{"compound": "In3AlSb4", "space_group": "P-43m", "system": "electrons", "method": "r²SCAN + spin-orbit coupling", "remark": "The undoped crystal's own electrons and holes change the coefficient by 10 μV/K or more up to 10¹⁸ per cm³ at 900 K, and the second set's often at heavier doping and lower temperature too. Those values hang on the gap, and on giving electrons and holes the same relaxation time. r2SCAN usually makes a gap too narrow. HSE06 gives these bands a gap of 0.60 eV", "maximum PF/τ at 300 K with a Seebeck coefficient of at least 100 μV/K in magnitude [×10¹⁰ W/(m K² s)]": 0.68, "maximum PF/τ at 600 K with a Seebeck coefficient of at least 100 μV/K in magnitude [×10¹⁰ W/(m K² s)]": 23}
{"compound": "N-Nb2O5", "system": "-2.4% isotropic strain within the (001) plane", "method": "HSE06", "atomic volume [Å³ per atom]": 13.5, "observed": "unstrained Nb2O5 (C2/c): volume 11.91 Å³/atom (diffraction)"}
{"compound": "CsF7GeRb2", "space_group": "P4/mbm, tetragonal", "method": "r²SCAN", "electron density-of-states effective mass [mₑ]": 0.59, "conduction-band effective DOS at 300 K [per cm³]": 1.2e+19, "E_CB2 − E_CB1 [eV]": 1.10, "m_h* [mₑ]": 2.3, "valence band DOS mass [mₑ]": 11, "effective density of states in the valence band at 300 K [per cm³]": 9.1e+20}
{"compound": "Ag2O3Si", "space_group": "P2_12_12_1, orthorhombic", "system": "electrons", "method": "r²SCAN + spin-orbit coupling", "remark": "The undoped crystal's own electrons and holes change the coefficient by 10 μV/K or more up to 10¹⁸ per cm³ at 900 K, and the second set's often at heavier doping and lower temperature too. Those values hang on the gap, and on giving electrons and holes the same relaxation time. r2SCAN usually makes a gap too narrow. HSE06 gives these bands a gap of 2.00 eV", "absolute Seebeck coefficient S(T = 300 K) at doping level N = 1e+18 cm⁻³ [μV/K]": -407, "absolute Seebeck coefficient S(T = 300 K) at doping level N = 1e+19 cm⁻³ [μV/K]": -216, "absolute Seebeck coefficient S(T = 300 K) at doping level N = 1e+20 cm⁻³ [μV/K]": -69}
{"compound": "CaHfIr2", "space_group": "P4/mmm, tetragonal", "system": "193Ir Mössbauer spectrum", "method": "r²SCAN", "isomeric shift of iridium referred to Ir metal [mm/s]": 1.14}
{"compound": "antiperovskite BiMg3N", "system": "Te_{Bi}, in the growth regime where the defect forms most readily", "method": "r²SCAN with HSE06 band edges", "E_form (E_F at midgap) [eV]": 0.06}
{"compound": "Cd2SSeSnTe", "space_group": "Cmcm, orthorhombic", "method": "LDA", "electronic DOS in a window of about ±0.4 eV centered on the Fermi energy [states/eV per atom]": 0.232}
{"compound": "HfNiAl", "space_group": "P-62m", "method": "r²SCAN", "DOS at the Fermi level (SOC included) [per eV per atom]": 0.31, "atomisation energy per atom including spin-orbit effects [eV per atom]": 5.40}
{"compound": "Ca2ZnF6", "space_group": "P21/c", "method": "r²SCAN", "remark": "without LO-TO splitting", "highest Γ-point phonon frequency [cm^-1]": 461}
{"compound": "Ca2Ni3P4", "space_group": "P-4m2, tetragonal", "system": "Co_{Ni} (site 1 of 3), site fraction 1/12", "method": "HSE06", "substitution energy E_sub [eV]": 0.84}
{"compound": "YRuO3", "space_group": "Pnma", "system": "+0.8% biaxial strain in the (010) plane", "method": "PBEsol", "lowest zone-center optical phonon frequency (negative if imaginary) [cm^-1]": 84.25}
{"compound": "AgMnNpS4", "space_group": "Imma", "method": "r²SCAN", "occupied Np 5f band center relative to the Fermi level [eV]": -1.22, "3p orbital population per S atom (occupied states)": 4.6, "occupied S 3p band center relative to the Fermi level [eV]": -3.20}
{"compound": "COSc4", "space_group": "Imma, orthorhombic", "method": "r²SCAN", "resistivity–mean free path product along the worst axis [×10⁻¹⁶ Ω m²]": 18.6}
{"compound": "CrVO4-type InO4V", "method": "r²SCAN", "5s orbital population per In atom (occupied states)": 0.5, "indium 5s band centre (filled states only, valence band top at zero) [eV]": -4.91, "5p orbital population per In atom (occupied states)": 0.6, "indium 5p band centre (filled states only, valence band top at zero) [eV]": -3.25, "3d orbital population per V atom (occupied states)": 2.9, "vanadium 3d band centre (filled states only, valence band top at zero) [eV]": -2.85}
{"compound": "CrPt4Rh", "space_group": "Fddd, orthorhombic", "method": "r²SCAN", "formation energy [eV per atom]": -0.21}
{"compound": "InSiSr2", "space_group": "Amm2, orthorhombic", "method": "r²SCAN", "atomic volume [Å³ per atom]": 32.1}
{"compound": "Ga5Sn", "space_group": "Cmmm, orthorhombic", "method": "LDA", "electronic DOS in a window of about ±0.2 eV centered on the Fermi energy [states/eV per atom]": 0.427}
{"compound": "Ge3S2SeTe3", "space_group": "R3, rhombohedral", "method": "rVV10", "remark": "without LO-TO splitting", "highest Γ-point phonon frequency [cm^-1]": 303}
{"compound": "AtCaK2O6", "space_group": "Fm-3m, cubic", "method": "r²SCAN", "DOS at the Fermi level (SOC included) [per eV per atom]": 0.54}
{"compound": "beta-Li3O4P", "space_group": "Pmn2_1, orthorhombic", "method": "r²SCAN", "distance to the convex hull [meV per atom]": 0.0, "E_coh [eV per atom]": 5.02, "volumetric mass density [g/cm3]": 2.51, "observed": "density 2.46 g/cm³ (lithiophosphate, measured specific gravity)"}
{"compound": "Na2O7Si2Zn2", "space_group": "Ama2, orthorhombic", "system": "holes", "method": "r²SCAN + spin-orbit coupling", "absolute Seebeck coefficient S(T = 900 K) at doping level N = 1e+18 cm⁻³ [μV/K]": 833, "absolute Seebeck coefficient S(T = 900 K) at doping level N = 1e+19 cm⁻³ [μV/K]": 634, "absolute Seebeck coefficient S(T = 900 K) at doping level N = 1e+20 cm⁻³ [μV/K]": 436, "absolute Seebeck coefficient S(T = 900 K) at doping level N = 1e+21 cm⁻³ [μV/K]": 237}
{"compound": "CaO8SnTa2", "space_group": "C2/c, monoclinic", "system": "non-spin-polarized", "method": "r²SCAN+rVV10", "calculated energy gap [eV]": 4.53}
{"compound": "Mg7NiO8", "space_group": "P4/mmm, tetragonal", "system": "absolute temperature 300 K", "method": "r²SCAN+U", "lattice heat conductivity [W/m-K]": 35, "lattice contribution to thermal conductivity in the isotopically pure limit [W/m-K]": 37, "κ_lat (grain size 100 nm) [W/m-K]": 15, "phonon thermal diffusivity [mm²/s]": 11, "C_V per unit volume [MJ/(m³ K)]": 3.33, "heat-capacity-weighted anharmonic linewidth-to-frequency ratio in percent": 0.79}
{"compound": "Rb2NbCl5F", "space_group": "I4mm", "method": "r²SCAN+rVV10", "ab-plane effective electron mass [mₑ]": 4.0, "effective mass of electrons along the crystallographic c axis [mₑ]": 2.3}
{"compound": "Al3LaPd", "space_group": "I4mm, tetragonal", "system": "neutral V_{Al}, Wyckoff 2a, (x, y, z) = (0, 0, 0.59), Al-rich chemical potentials", "method": "r²SCAN", "defect formation enthalpy ΔH_f [eV]": 2.13}
{"compound": "Cs2F6GdRb", "space_group": "P2_1/c, monoclinic", "method": "HSE06", "calculated energy gap [eV]": 8.12}
{"compound": "LaO16V4Y3", "space_group": "C222, orthorhombic", "method": "r²SCAN", "G-modulus [GPa]": 47.6, "Young's modulus of elasticity [GPa]": 128, "Poisson ratio": 0.34, "volumetric mass density [g/cm3]": 4.35, "modulus of hydrostatic compression [GPa]": 130, "universal anisotropy factor A_U": 3.0}
{"compound": "La2LiO6Re(010) surface", "space_group": "P2_1/c, monoclinic", "system": "11.3 Å slab", "method": "r²SCAN", "calculated energy gap [eV]": 0.47}
{"compound": "Mn2Sb3", "space_group": "R-3c, rhombohedral", "method": "r²SCAN", "atomic volume [Å³ per atom]": 23.4}
{"compound": "Ag2Se3Sn", "space_group": "Imm2, orthorhombic", "system": "Sn_{i}", "method": "HSE06", "remark": "further charges may be stable", "E(+1/0) - E_VBM [eV]": 0.05, "E_CBM - E(+1/0) [eV]": 0.06}
{"compound": "BFO4Pb3", "space_group": "Pbcm, orthorhombic", "method": "r²SCAN+rVV10", "remark": "without LO-TO splitting", "highest Γ-point phonon frequency [cm^-1]": 1277}
{"compound": "I-42d CuAlTe2(001) on F-43m InP(100), fit 2", "method": "r²SCAN+rVV10 with dielectric-dependent hybrid r²SCAN band edges", "remark": "not checked against measurements", "valence-band offset (CuAlTe2 minus InP) [eV]": 0.79, "conduction-band offset (CuAlTe2 minus InP) [eV]": 1.49}